## orthorhombic KCuZrSe3 (space group No. 63)
r²SCAN+rVV10 results
crystallographic density D_x: 5.03 g/cm^3
decomposition energy ΔE_d (compound minus competing phases): -56 meV per atom
cohesion energy: 4.51 eV per atom

## cubic KMnMoF6 (space group No. 216)
r2SCAN meta-GGA results
net spin moment: 0.22 μB per atom

## hexagonal YAl4B (space group No. 191)
r2SCAN meta-GGA results
net spin moment: 0.00 μB per atom

## CoF2 (space group I-42d)
r²SCAN+U results
maximum magnetic moment on an individual atom: 2.54 μB
magnetic polarization J: 0.00 T
FM stabilisation energy against the most favourable competing order: -18 meV per magnetic atom
experimental value: CoF2 (rutile, P42/mnm): ordered moment = 2.57 μB (powder, for Co, neutron diffraction)

## rhombohedral Sr2N (space group No. 166), on the lattice of Ca2N
WC results
resistivity–mean free path product in the basal plane: 22.61 10⁻¹⁶ Ω m²
bulk resistivity × MFP, c direction: 96.20 10⁻¹⁶ Ω m²

## hexagonal Laves phase YbOs2, no spin
r2SCAN meta-GGA results
V/N: 17.4 Å^3/atom

## rhombohedral GaAlO3 (space group No. 160), -0.5% biaxial strain in the (0001) plane
DFT-LDA results
remark: doubtful: it relaxed to a cell whose proportions differ from the given one's by over 8%
V/N: 9.5 Å^3/atom

## LiNi3N (space group Cmcm)
r2SCAN meta-GGA results
crystallographic density D_x: 6.55 g/cm^3
cohesion energy: 4.07 eV per atom
D(E_F): 0.439 per eV per atom

## Os2HfSi (space group Fm-3m)
r2SCAN meta-GGA results
net spin moment: 0.00 μB per atom

## (11-20)-oriented NiAs-type PtBi surface, 6.5 Å film
GGA-PBE results
remark: doubtful: it includes the strain energy of another functional's geometry
γ_surf: 0.79 J m⁻²

## tetragonal LiCo2As2 (space group No. 139)
r2SCAN meta-GGA results
formation energy from the elements: -0.29 eV per atom

## orthorhombic CoICl (space group No. 24)
a study of an altermagnet's splitting in HSE06 (with r²SCAN+U's k-mesh correction) results
HSE06-calculated average altermagnetic (AM) splitting of opposite-spin bands: 0.058 eV

## rhombohedral MoSe2S2 (space group No. 148)
r2SCAN meta-GGA results
theoretical band gap E_g: 0.00 eV

## ordered W0.5Mo0.5S2, two-dimensional (2D) nanosheet
r2SCAN meta-GGA results
directionally averaged hole effective mass (harmonic mean): 2.426 m_e

## nickeline (NiAs) (space group P63/mmc), at 15 GPa
GGA-PBEsol results
min. optical phonon freq. at Γ (imag. as negative): 146.9 cm⁻¹

## rhombohedral CsTa(BO3)2 (space group No. 166)
HSE06 hybrid DFT results
theoretical smallest valence-to-conduction band separation at the same k-point: 4.56 eV
theoretical SOC-corrected band gap: 4.52 eV

## Li2Pb2CuB4O10 (space group C2/c)
HSE06 hybrid DFT results
theoretical smallest valence-to-conduction band separation at the same k-point: 4.22 eV

## tetragonal Ti2NbIn (space group No. 131)
r²SCAN+rVV10 results
V/N: 18.0 Å^3/atom

## K4Ta3NbO12 (space group R-3m), compare: mixture
DFT-LDA results
DFT-LDA atomic volume: 14.32 Å^3/atom
E_f (LDA): -2.915 eV per atom

## tetragonal ordered ZnSe0.5Te0.5 (space group No. 115), at 2 GPa
LAK results
theoretical band gap E_g: 1.94 eV
experimental value: ZnSe0.5Te0.5 (alloy, F-43m) at ambient pressure: band gap = 2.12 eV

## orthorhombic LuPO4 (space group No. 63)
r2SCAN meta-GGA results
crystallographic density D_x: 6.42 g/cm^3
decomposition energy ΔE_d (compound minus competing phases): 35 meV per atom
cohesion energy: 6.37 eV per atom
experimental value: LuPO4 (I41/amd): density = 6.53 g/cm³

## tetragonal Ba4Sb2O (space group No. 107)
r2SCAN meta-GGA results
formation energy from the elements: -1.79 eV per atom

## tetragonal Ni3P
GGA-PBE results
net spin moment: 0.00 μB per atom

## tetragonal RaIn2Te4 (space group No. 97)
r²SCAN+rVV10 results
net spin moment: 0.00 μB per atom

## NbSBr3 (space group C2)
a switching path (energies and Berry phases in r²SCAN+rVV10) results
intrinsic ferroelectric switching field E_sw: 11.3 MV/cm

## rhombohedral Sb, substitutional Bi dopant, 1 in 32
rev-vdW-DF2 results
near-Fermi-level density of states (DOS, window half-width ≈ 0.4 eV): 0.198 states/eV per atom

## MgInBr3 (space group Pnma)
GGA-PBE results
formation energy from the elements: -1.17 eV per atom

## galena (PbS) (space group No. 225), at 3 GPa
LAK results
V/N: 27.0 Å^3/atom
experimental value: PbS (Fm-3m) at ambient pressure: volume = 26.15 Å³/atom (diffraction)

## orthorhombic Pb2ZnF6 (space group No. 71), on the lattice of Sn2ZnF6
DFT-LDA results
theoretical minimum direct band gap: 3.852 eV

## monoclinic PbCd5Se5Te (space group No. 8)
DFT-LDA results
theoretical band gap E_g: 0.99 eV

## cubic SrF2, +0.75% biaxial strain in the (110) plane
GW (G0W0@PBEsol) results
theoretical minimum direct band gap: 10.30 eV

## orthorhombic KAuTe (space group No. 51), temperature: 600, doping: 20
a relaxation time of 10 fs in r²SCAN with spin-orbit coupling results
(S²σ)_max for electron doping (CRTA, τ = 10 fs, T = 600 K): 12.7 μW/(cm K²)
maximum p-type power factor at 600 K (τ = 10 fs): 35.9 μW/(cm K²)